{"compound": "rhombohedral As2Se3", "space_group": "No. 166", "method": "r2SCAN+rVV10", "volume [Å³ per atom]": 23, "experiment": "As2Se3 (P21/c): volume = 25.93 Å³/atom (diffraction)"}
{"compound": "NpReB4", "space_group": "Pbam", "method": "r2SCAN", "remark": "the magnetic order is undecided", "largest atomic moment [μB]": 2.98, "magnetisation [T]": 0.56, "size of the spin polarisation at Fermi level [%]": 54}